Calculated properties

Compound, Space group, System, Theory, Remark, Result, experiment
Pt(SO₄)₂, No. 14, -, r2SCAN+rVV10, -, net spin moment 0.09 Bohr magnetons per atom, -
YMgIn, P-62m, holes, HSE06 with spin–orbit coupling, -, thermopower at room temperature for a doping level of 1e+18 cm⁻³ -9 uV/K; thermopower at room temperature for a doping level of 1e+19 cm⁻³ -9 uV/K; thermopower at room temperature for a doping level of 1e+20 cm⁻³ -8 uV/K; thermopower at room temperature for a doping level of 1e+21 cm⁻³ 23 uV/K, -
alpha-Cs3Sb2Cl9, P-3m1, "Cd substituting for Sb, 25% Cd", DD-r2SCANH, -, maximum site-projected spin moment 0.176 μ_B, -
Ba₃ErSb₃, No. 15, -, r2SCAN+rVV10, -, electron DOS mass m_de 0.57 mₑ; effective density of states for electrons at room temperature 1.1e+19 per cm³; energy separation to the next conduction band 0.41 eV; effective hole mass 0.22 mₑ; valence band DOS mass 0.23 mₑ; valence band effective density of states N_v at room temperature 2.8e+18 per cm³, -
ordered K₀.₅Na₀.₅Se, No. 113, -, r2SCAN+rVV10, -, volume 33.4 Å³ per atom, -
MnPd, No. 221, -, DFT (PBEsol), -, formation energy -0.20 eV per atom, -
NaAlH3, Imm2, -, DFT (r2SCAN), -, formation energy relative to the convex hull 55 meV atom⁻¹; E_coh 2.50 eV per atom; theoretical density 1.22 g/cm^3, -
Fe₅Ir, No. 65, -, DFT (r2SCAN), -, unscreened plasma frequency 4.77 eV; RMS Fermi velocity 4.77 ×10⁵ m/s; λ × ρ_0 13.0 ×10⁻¹⁶ Ω m²; smallest intraband plasma frequency 3.92 eV; ħω_p (max) 5.14 eV; ρλ product along the best axis 11.3 ×10⁻¹⁶ Ω m², -
K₂Mg₂AsBi, No. 99, -, PET-OMat-S (machine-learned potential), -, volume 31.1 Å³ per atom, -
Ba2Pa2O7, Imma, -, DFT (r2SCAN), -, conduction-band effective mass along c 3.8 mₑ; electron effective mass along a 9.9 mₑ; m_e*[010] 24 mₑ, -
Cu2CdIn2Se5, Cm, at 300 K, r2SCAN+rVV10, -, frequency below which phonons contribute 50% of κ_L 26 1/cm; frequency below which phonons contribute 90% of κ_L 63 1/cm, -
RbMnUTe₃, No. 11, -, r2SCAN+rVV10, -, electric field gradient (EFG) V_zz at rubidium nuclei -1.42 ×10²¹ V/m²; rubidium electric field gradient (EFG) asymmetry parameter 0.42; abs(C_Q) for Rb 4.58 MHz; highest nuclear quadrupole resonance frequency of rubidium 2.36 MHz; electric field gradient (EFG) V_zz at manganese nuclei -1.83 ×10²¹ V/m²; manganese electric field gradient (EFG) asymmetry parameter 0.49, -
ZrTaC₂, No. 123, -, DFT (r2SCAN), -, Re(ε) at 633 nm 1.8; imaginary relative permittivity (2nk) at 633 nm 5.4, -
D03 Fe₃Ga, No. 225, -, hybrid DFT (HSE06), "doubtful: the cells may be in different spin or electronic states, so their differences needn't come from the stated change", net spin moment 2.12 Bohr magnetons per atom, -
Sc₃Au₄Zn₂In₂, No. 164, -, DFT (r2SCAN), -, L* 78; CIELAB red-green coordinate a* 5; CIE 1976 b* coordinate -1; C*_ab 5, -
C₈H₁₃NO₅S, No. 36, -, r2SCAN+rVV10, -, nitrogen 2p occupation number per atom 3.7; band center ε_2p − E_VBM of occupied N states -4.16 eV; sulfur 3p occupation number per atom 2.6; band center ε_3p − E_VBM of occupied S states -4.80 eV, -
Ba₄Au₃Sn, No. 25, -, DFT (r2SCAN), -, tin 5p occupation number per atom 3.9; Sn 5p-band center vs. E_F (occupied states) -1.33 eV, -
NaSm3SiS7, P63, -, DFT (r2SCAN), -, Kurtz–Perry effective second-harmonic generation coefficient d_KP 1.66 pm/V; largest nonlinear optical coefficient d with fundamental and second harmonic polarised in the same direction 3.13 pm/V; nonlinear optical Miller delta δ_M 0.011 pm/V, -
HoRhZn, Pnma, -, DFT (r2SCAN), -, NN Rh–Zn separation 2.60 Å; NN Ho–Rh separation 2.87 Å, -
PdPtAg2, P63/mmc, -, DFT (r2SCAN), -, G-modulus 53.3 GPa; modulus of elasticity 144 GPa; Poisson's ratio σ 0.35; theoretical density 13.4 g/cm^3; bulk modulus −V(∂P/∂V) 162 GPa; elastic anisotropy index Aᵁ 0.68, -
CdGa₂Br₂Cl₆, No. 147, -, hybrid DFT (HSE06), -, theoretical band-gap energy 3.23 eV, -
Li₂O, No. 225, -, DFT (r2SCAN), -, softest optical mode frequency at q = 0 (negative if unstable) 459.3 1/cm; mean clamped-ion dielectric constant 2.736; directionally averaged long-wavelength refractive index 1.654; refractive index difference n_e − n_o 0.000, "electronic permittivity 2.68 (infrared reflectivity), refractive index 1.644 (antifluorite (C1), at 589 nm)"
La₂PdZn₄Ga₃, No. 115, -, DFT (r2SCAN), -, interband imaginary permittivity ε″ at 3 eV 12; interband imaginary permittivity ε″ at 5 eV 7.8, -
Ni₅O₈, No. 166, "neutral O self-interstitial (Oᵢ), 26-atom supercell", PBEsol+DMFT, -, highest long-lived on-site d-electron moment in the paramagnetic (PM) phase 1.865 μ_B; instantaneous d-shell moment (maximum over sites) 1.910 μ_B, -